DFT results

GdSi (gadolinium silicide) (Pnma, no. 62); vdW-DF3-opt2; volume: 22 Å^3/atom [measured: volume = 22.12 Å³/atom (diffraction)]
Cs₂Np₂PuTe₆ (cesium neptunium plutonium telluride) (C2/m, no. 12); hybrid DFT (HSE06); calculated bandgap: 0.0 eV
cubic Li₂AgSb (100) covered by cubic Xe (100); r²SCAN+rVV10; ideal work of separation (W_sep): 0.167 J/m^2; shortest distance across the interface: 3.06 angstrom; potential step due to the interface dipole: -0.498 eV
TlFeMo2O8 (Pnma); r²SCAN+U shifted to the HSE06 gap; energy at which direct absorption first reaches 1 per micrometre: 3.73 eV; calculated onset energy in excess of the band gap E_g: 0.04 eV; energy at which direct absorption first reaches 10 per micrometre: 4.08 eV; linear absorption coefficient (direct transitions, 589 nm): 0.00 per μm; η_max of an ideal 0.5 μm thick solar cell (direct transitions only): 0.5 %
Ti5Ir6Ga (Immm); DFT (r2SCAN); density: 13.8 g/cm³
C₁₄H₈S₆ (P2₁/c, no. 14), under 3 GPa pressure; r²SCAN+D3(BJ); longest C bond length in the first coordination shell: 1.431 angstrom; relative volume change: -13.26 %
RbF·H2O (Pnma); DFT (r2SCAN); electron occupation of the 4p subshell per rubidium atom: 6.0; Rb 4p-band center vs. VBM (occupied states): -7.52 eV; electron occupation of the 2p subshell per oxygen atom: 5.1; O 2p-band center vs. VBM (occupied states): -2.06 eV; electron occupation of the 1s subshell per hydrogen atom: 0.4; H 1s-band center vs. VBM (occupied states): -5.39 eV
double perovskite La₂NiIrO₆; r²SCAN+U shifted to the HSE06 gap; refractive index n (λ → ∞): 2.52; ion-clamped dielectric constant: 6.33; optical constant n at 589 nm: 1.85; long-wavelength birefringence: 0.135; birefringence at 589 nm: 0.192; energy at which direct absorption first reaches 1 per micrometre: 1.43 eV
Ba₂Pd₂LiAgZn₂ (Pm, no. 6); DFT (r2SCAN); N(E) within ~0.4 eV of E_F: 0.448 states/eV per atom; ΔH_mix relative to BaPdAgZn (R3m) and BaPdLiZn (R3m): -6.668 meV/atom
Ca4N2S (Pnma), (010) surface; HSE06, as a correction to r²SCAN+rVV10; surface ionisation energy calculated with HSE06: 3.16 eV; depth of the HSE06 conduction band minimum below the vacuum level: 0.15 eV
Hf-Ir-Pd-Zn compound HfIrPdZn (F4̄3m, no. 216); DFT (r2SCAN); lightness in the CIE L*a*b* color space: 72; CIELAB red-green coordinate a*: 5; color parameter b*: 7; C*: 9
ZnIn2Te2S2 (P1), at 300 K; r²SCAN+rVV10; ω at 50% κ_ph accumulation (100 nm grains): 38 cm-1; ω at 90% κ_ph accumulation (100 nm grains): 63 cm-1